We ran r2SCAN+rVV10 on C12H20CuN10O6 (P-1) and found that its Cu 3d orbital occupancy per atom is 9.3, its normalized first moment of the occupied Cu 3d projected density of states about the VBM is -2.15 eV, its C 2p orbital occupancy per atom is 2.7, its normalized first moment of the occupied C 2p projected density of states about the VBM is -5.22 eV, its O 2p orbital occupancy per atom is 4.5 and its normalized first moment of the occupied O 2p projected density of states about the VBM is -3.25 eV.
We ran r²SCAN on hexagonal LaCo2Si (P63/mmc) and found that its modulus of the cobalt nuclear quadrupole coupling e²Qq/h is 75.3 MHz, its highest Co NQR frequency is 16.1 MHz, its electric field gradient V_zz at Si is 4.36 ×10²¹ V/m² and its electric field gradient asymmetry η at the silicon nucleus is 0.00.
We ran HSE on Ra2Pb (Pnma) and found that its D_calc is 7.27 g/cm^3 and its energy above the convex hull of competing phases is -61 meV/atom.
We ran r²SCAN on GaHf5S8 (C2/m) and found that its shear modulus μ is 32.9 GPa, its modulus of elasticity in tension is 82.6 GPa, its Poisson ratio is 0.26, its D_calc is 6.80 g/cm^3, its bulk modulus is 55.0 GPa and its A^U is 0.67.
We ran HSE on triclinic NaBiGe2Cl8 (P-1) and found that its calculated energy gap is 3.40 eV.
When monoclinic C10H10N2O2 (P21/c) is calculated with r2SCAN+rVV10, the average Bader volume per C atom is 10.5 Å3, the average Bader volume per H atom is 5.5 Å3, the average Bader volume per O atom is 16.4 Å3 and the average Bader volume per N atom is 14.2 Å3.
When tetragonal Ga7As6N (I-4m2) is calculated with PET-MAD-S 1.6+D3(BJ) (machine-learned potential), the bulk modulus B_0 is 77 GPa.
We ran r²SCAN on CrB-type YGe (at 300 K) and found that its wavenumber below which vibrational modes carry 50% of the heat current is 111 cm⁻¹ and its wavenumber below which vibrational modes carry 90% of the heat current is 158 cm⁻¹.
We ran r²SCAN on tetragonal YCoC (P4/mmm) and found that its unscreened plasma frequency is 2.28 eV, its rms band velocity at the Fermi level is 2.92 ×10⁵ m/s, its ρλ is 30.2 ×10⁻¹⁶ Ω m², its minimum unscreened plasma frequency is 1.73 eV, its maximum Drude plasma frequency is 2.52 eV and its product of resistivity and electron mean free path along the most favourable axis is 24.7 ×10⁻¹⁶ Ω m².
We ran r2SCAN+rVV10 shifted to the HSE06 gap on Rb2Yb2BiP (P4mm) and found that its refractive index perpendicular to the c axis at 589 nm is 2.51 and its refractive index along the c axis at 589 nm is 2.66.
We ran r²SCAN on beta-trigermanium tetranitride (P63/m) (remark: without LO-TO splitting) and found that its highest optical phonon frequency at Γ is 914 cm⁻¹. As measured, Ge3N4 (Fd-3m) has a highest zone-centre phonon of 854 cm⁻¹ (polycrystal, Raman).
We ran SevenNet-l3i5 (machine-learned potential) on rhombohedral HgSnSTe (R3m) (remark: without LO-TO splitting) and found that its highest optical phonon frequency at Γ is 216 cm⁻¹.